Simulation summary

Crystal	Space group	System	Functional	Remark	Calculated bandgap energy [eV]	measured
Ga5N6Sc	No. 25	-	DFT-HSE06	-	3.2	-
ScAgO2	P3m1	-	AM05	-	1.7	ScAgO2 (R-3m): optical gap = 3.8 eV (powder, diffuse reflectance)
Rb4Al5In	Imm2	-1% biaxial strain in the (001) plane	DFT-PBEsol	-	0.0	-
GaO3Sc	No. 185	-	DD-RSH-CAM with spin-orbit coupling	-	6.2	-
Cd2GeP4Si	No. 82	-	DFT-HSE06	-	2.1	-
PtS3Y4	No. 65	-	DFT-r2SCAN	-	0.0	-
Ge3Nd4S12	No. 161	-	DFT-r2SCAN	4f levels left out	2.4	band gap = 2.62 eV (trigonal)
H9N3S4W	No. 62	-	r2SCAN+rVV10	-	2.1	-
B6Yb	No. 221	-	DFT-HSE06	4f levels left out	0.2	band gap = 0.32 eV (cubic hexaboride (CsCl-type arrangement), single crystal, 30 K, ARPES with K-dosing and non-parabolic dispersion fits)
Br3In	No. 12	-	r2SCAN+rVV10	-	3.0	-
As2B4InP3	No. 119	-	r2SCAN+SOC	-	0.0	-
Cs2Ge2TeSeS4	P1	-	r2SCAN+D3(BJ)-ATM	-	1.9	-
GeMn2Si	No. 4	biaxially strained by +1.6% in the (001) plane	DFT-HSE06	-	0.0	-
Be2Zn3S4Te	R3m	-	HISS	-	2.8	-
TiTaSe	P4/nmm	-	rVV10	-	0.0	-
CdMg4S2Se3	No. 44	-	r2SCAN0	-	4.2	-